Computed values

Compound; Space group; System; Theory; Remark; Result; experiment
Pb2NpS4; Pbam; -; HSE06; -; calculated direct band gap 1.46 eV; -
Li3Y3TiS8; R-3m; -; r²SCAN shifted to the HSE06 gap; -; "calculated offset of the absorption onset above the band gap 0.15 eV; direct absorption onset at α = 10 μm⁻¹ 2.60 eV; direct-transition absorption coefficient α(589 nm) 0.00 per μm; maximum theoretical PV efficiency for a 0.5-micrometer-thick absorber (direct absorption only) 16.6 %"; -
F-43m CdTe(110) on P21/m Bi2In4S9(001); -; -; r²SCAN+rVV10 with HSE06 band edges; -; valence band offset ΔEv (positive if lower in the substrate) 1.05 eV; -
GaTeCl; Pnnm; Si on Ga's site; HSE06; -; "(+1/0) level relative to the valence band maximum 2.20 eV; (+1/0) level's depth below the conduction band minimum 0.83 eV; (0/-1) level relative to the valence band maximum 2.41 eV; (0/-1) level's depth below the conduction band minimum 0.62 eV"; -
ScIr2Al; Fm-3m; -; PBEsol; -; "ρ 12.89 g/cm³; decomposition energy ΔEd (compound minus competing phases) -10 meV per atom; N(EF) 0.06 per eV per atom"; -
NiPtAu2Ag4; Pc; SL with (m, n) = (2, 2); PBEsol+DMFT; -; "maximum dynamically screened moment of a d shell in the paramagnetic state 0.595 μ_B; largest instantaneous d-shell magnetic moment 1.045 μ_B; m*/m_band 1.983"; -
Eu(NH3)(BH4)2; Pnma; -; r²SCAN shifted to the HSE06 gap; -; "direct absorption onset at α = 1 μm⁻¹ 3.77 eV; calculated offset of the absorption onset above the band gap 0.06 eV; direct absorption onset at α = 10 μm⁻¹ 4.00 eV; direct-transition absorption coefficient α(589 nm) 0.00 per μm; maximum theoretical PV efficiency for a 0.5-micrometer-thick absorber (direct absorption only) 0.4 %"; -
Au2Be; I4/mmm; -; r2SCAN; -; electronic DOS at the Fermi energy 0.23 per eV per atom; -
BaSeBr; Immm; uniaxial strain ∥ [010]: -4.5%; SevenNet-0 (machine-learned potential); -; "strain energy per atom 4.796 meV per atom; tension-positive uniaxial stress -0.944 GPa"; -
Pm-3m VTc (110) grown on I-42d AgGaSe2 (101), fit 2; -; -; r²SCAN+rVV10; -; "minimum atom–atom distance between film and substrate 2.41 angstrom; interfacial dipole energy -0.0717 eV"; -
Ca3(AsO4)2; R-3m; holes; r²SCAN with spin–orbit coupling; -; "thermopower at 300 K for a doping level of 1e+18 cm⁻³ 735 μV/K; thermopower at 300 K for a doping level of 1e+19 cm⁻³ 537 μV/K; thermopower at 300 K for a doping level of 1e+20 cm⁻³ 341 μV/K; thermopower at 300 K for a doping level of 1e+21 cm⁻³ 160 μV/K"; -
C9H12CuN4O4; P-1; -; r²SCAN+rVV10; -; "EFG tensor eigenvalue Vzz for Cu -10.9 ×10²¹ V/m²; ηQ(Cu) 0.08; unsigned quadrupole coupling constant (QCC) of Cu 57.8 MHz; maximum copper nuclear quadrupole resonance (NQR) frequency 28.9 MHz"; -
glassy Si0.51Ca0.49O1.16N0.24; -; -; r²SCAN+rVV10; a learned potential made the glass; "mass density 2.909 g/cm³; tensile modulus 81.5 GPa; average cation CN 5.11; mean nearest-neighbour bond distance 2.110 angstrom; formation energy per atom -2.87 eV atom⁻¹"; -
Cu2BeGeS4; I-42m; electrons; r²SCAN with spin–orbit coupling; The undoped crystal's own electrons and holes change the coefficient by 10 μV/K or more up to 10¹⁸ per cm³ at 600 K and up to 10¹⁹ at 900 K, and the second set's often at heavier doping and lower temperature too. Those values hang on the gap, and on giving electrons and holes the same relaxation time. r2SCAN usually makes a gap too narrow. HSE06 gives these bands a gap of 1.53 eV; "(S²σ/τ)_max at T = 300 K 7.8 ×10¹⁰ W/(m K² s); (S²σ/τ)_max at T = 600 K 21 ×10¹⁰ W/(m K² s); (S²σ/τ)_max at T = 900 K 37 ×10¹⁰ W/(m K² s)"; -
NbW6Mo; P4/mmm; -; PBEsol with spin–orbit coupling; -; "electrical resistivity along the a axis at 300 K 6.5 μΩ-cm; c-axis resistivity at 300 K 6.6 μΩ-cm"; -
3C-SiC; F-43m; Co on C's site, in the growth that favours it most; r²SCAN with HSE06 band edges; further charges may be stable; "formation energy at the VBM for charge state +3 2.71 eV; formation energy at the VBM for charge state +2 2.67 eV; formation energy at the VBM for charge state +1 3.24 eV; formation energy at the VBM for charge state -1 8.07 eV"; -
rock-salt NaBr; Fm-3m; -; AM05; -; "longitudinal velocity of sound 3.25 km/s; shear wave velocity 1.87 km/s; T_Debye 205 K"; longitudinal speed of sound 3.33 km/s (NaCl structure, polycrystal, derived from elastic constants and density, VRH average), transverse speed of sound 1.89 km/s (at 298 K), Debye temperature 224 K (NaCl structure, from elastic constants, near 0 K)
Ca2SeS; R-3m; -; r²SCAN+rVV10; -; formation enthalpy -2.41 eV atom⁻¹; -
AgCuTl2S4; I-4; -; r2SCAN; "metallic, and in good metals electrons carry most of the heat; the lattice part leaves out scattering by electrons, so may be too high"; "lowest optical phonon frequency at Γ (imaginary shown as negative) 43.41 1/cm; average lattice thermal conductivity at 300 K 2.553 W/(m K); phonon thermal conductivity perpendicular to the c-axis at 300 K 2.611 W/(m K); phonon thermal conductivity along the c-axis at 300 K 2.435 W/(m K); direction-averaged lattice contribution to the thermal conductivity at 300 K with every element isotopically pure 2.558 W/(m K)"; -
Zr3O3N2; Cmcm; interstitial N, in the growth that favours it most; r²SCAN with HSE06 band edges; further charges may be stable; formation energy (EF = Eg/2) 3.29 eV; -
CuV2Te4; C2/m; -; MACE-MPA-0 (machine-learned potential); -; "Hill-averaged shear modulus GH 19.23 GPa; Young's modulus (Voigt–Reuss–Hill average) 50.84 GPa; Poisson's ratio from the Hill-averaged bulk and shear moduli 0.322; isotropic aggregate VP 3.251 km/s; S-wave velocity of the polycrystalline material 1.667 km/s; Debye characteristic temperature from elastic data 195.0 K"; -
orthorhombic YTiO3; -; -; HSE06; -; size of the largest magnetic moment inside any titanium atomic sphere 0.68 μ_B; ordered moment 0.77 μB (powder, for Ti, low temperature, neutron diffraction)
Al5N2As3; R3m; -; PET-OMat-S (machine-learned potential); -; "elastic stiffness coefficient c44 34.30 GPa; Poisson's ratio from the Hill-averaged bulk and shear moduli 0.327; empirically predicted hardness HV 5.060 GPa; isotropic aggregate VP 6.008 km/s; S-wave velocity of the polycrystalline material 3.045 km/s; Debye characteristic temperature from elastic data 389.1 K"; -
ordered ZnTe0.25Se0.5S0.25; I-42m; -; r2SCAN; signs depend on the cell's orientation; "piezoelectric stress constant (e14) -0.01 C/m2; piezoelectric stress constant (e36) -0.02 C/m2"; -
Tm4O4(BO3)Cl; P21/c; vacancy on the oxygen sublattice, Wyckoff 4e, x = 0.08, y = 0.62, z = 0.59; DD-RSH-CAM; "further charges may be stable; 4f levels left out"; "(+2/+1) level relative to the valence band maximum 4.99 eV; (+2/+1) level's depth below the conduction band minimum 3.08 eV; (+1/0) level relative to the valence band maximum 5.59 eV; (+1/0) level's depth below the conduction band minimum 2.48 eV; (0/-1) level relative to the valence band maximum 6.89 eV; (0/-1) level's depth below the conduction band minimum 1.19 eV"; -
Na2CdSbH; P4/mmm; -; PET-MAD-S 1.6 (machine-learned potential); -; lowest optical phonon frequency at Γ (imaginary shown as negative) -332.7 1/cm; -
BaCr2AsO10; P-1; -; r2SCAN; -; "E_above_hull 57 meV per atom; cohesive energy 4.71 eV atom⁻¹; ρ 3.82 g/cm³"; -
HoRh3B; Pm-3m; -; r2SCAN; -; "EFG tensor eigenvalue Vzz for Ho 0.00 ×10²¹ V/m²; EFG tensor eigenvalue Vzz for Rh -3.85 ×10²¹ V/m²; ηQ(Rh) 0.00; EFG tensor eigenvalue Vzz for B 0.00 ×10²¹ V/m²"; -
ML ZrSe3 supported on Nb2CS2; -; -; r²SCAN+rVV10 with HSE06 band edges; this method failed a lab check: a barrier's change between two contacts, against spectra; "n-type Schottky barrier height 0.876 eV; p-type Schottky barrier height 0.348 eV"; -
ordered Ta2.5Nb0.5Mn2; P4/mmm; -; r2SCAN; -; bulk modulus B0 236 GPa; -
In2Te5(II); C2/c; -; r²SCAN+rVV10; -; electron effective mass m* 0.56 m_e; -
MnCo2Al; Fm-3m; ε_biax = -0.8% in the (001) plane; r2SCAN; -; atomic volume 11.3 A^3/atom; -